Computed values

niccolite (nickel arsenide), +1.5% strain applied along the [0001] axis by PBEsol -> cell volume per atom 13.9 Å^3/atom [experimental value: unstrained NiAs (P63/mmc): volume 14.07 Å³/atom (diffraction)]
Zr2NiAs2 (space group P-6m2) by PBEsol -> density ρ 7.39 g/cm^3, density of states at the Fermi energy 0.71 per eV per atom